{"formula": "InSb-IV", "sg": "No. 63", "experiment": "InSb (F-43m): formation enthalpy -30.5 kJ/mol (298.15 K)", "xc": "r2SCAN+rVV10", "E_form [eV atom⁻¹]": -0.07}
{"formula": "Pnma GeS(100) on R-3m Sb2Te3(0001)", "xc": "r2SCAN+rVV10", "work of separation [J/m^2]": 0.332, "closest atomic contact across the interface [Å]": 3.58, "interface dipole potential step ΔV [eV]": 0.00449}
{"formula": "powellite (MoCaO4)", "case": "(101) surface, terminated by O over O, Mo and O", "xc": "r2SCAN", "specific surface energy [J/m^2]": 0.80}
{"formula": "Al0.9375Ga0.0625N/Al0.625Ga0.375N on AlN(0001)", "xc": "HSE06 with spin–orbit coupling", "remark": "this method failed a lab check: barrier for holes", "valence band offset of the first layer with respect to the second layer [eV]": -0.280}
{"formula": "monoclinic CoMnP6", "sg": "No. 12", "xc": "r2SCAN", "N(E) within ~0.4 eV of E_F [states/eV per atom]": 0.271, "electron spin polarization in an energy window around E_F [%]": -90.20, "max. atomic spin moment m_s [μ_B]": 2.168}
{"formula": "tetragonal Pt2Mo5Ta", "sg": "No. 115", "xc": "PBEsol", "remark": "without LO-TO splitting", "highest phonon wavenumber at q = 0 (without LO–TO splitting) [cm^-1]": 295}
{"formula": "C22H28K2O14", "sg": "P-1", "xc": "HSE06", "calculated smallest direct gap [eV]": 3.95, "calculated band-gap energy (incl. SOC) [eV]": 3.95}
{"formula": "rhombohedral Al4Co3", "sg": "No. 166", "xc": "r2SCAN", "largest spin magnetic moment in an atom-centered sphere [μ_B]": 0.51}
{"formula": "tetragonal CoZr2", "sg": "No. 140", "experiment": "a = 6.358, c = 5.5 Å (293 K, neutron powder diffraction)", "xc": "r2SCAN", "crystallographic density D_x [g/cm³]": 7.267, "mean NN distance [Å]": 2.708, "unit cell dimension a [Å]": 6.296, "length of lattice vector c [Å]": 5.566, "mean Zr–neighbor distance (15 nearest neighbors) [Å]": 3.165}
{"formula": "amorphous GeAsTe (atomic ratio Ge:As:Te = 24:32:44)", "xc": "r2SCAN+rVV10", "remark": "a learned potential made the glass; this method failed its lab check; its conductivities tend to be low", "vibrational thermal conductivity at 600 K in the Allen–Feldman model [W/m·K]": 0.141}
{"formula": "rhombohedral GaNaGeAs2", "sg": "No. 160", "xc": "r2SCAN+rVV10", "shear elastic modulus [GPa]": 30, "elastic modulus (E) [GPa]": 74}
{"formula": "tetragonal InMnY2C", "sg": "No. 123", "xc": "r2SCAN", "E_form [eV atom⁻¹]": -0.53}